PET-MAD-S 1.6 (machine-learned potential) predicts that orthorhombic In4AlP3Sb2 (Imm2) has a mean atomic volume of 28.0 A^3/atom.
r2SCAN+rVV10 predicts that tetragonal CH3EuO7S (P4_1) has a mean atomic volume of 10.5 A^3/atom. In experiments on it, the volume is 10.66 Å³/atom (296 K, diffraction).